Computed values

Compound	Symmetry	Functional	Calculated smallest direct gap [eV]	observed
KBiS₂	P-3m1	BEEF-vdW	1.857	KBiS2 (alloy, Fm-3m): band gap = 1.23 eV (diffuse reflectance)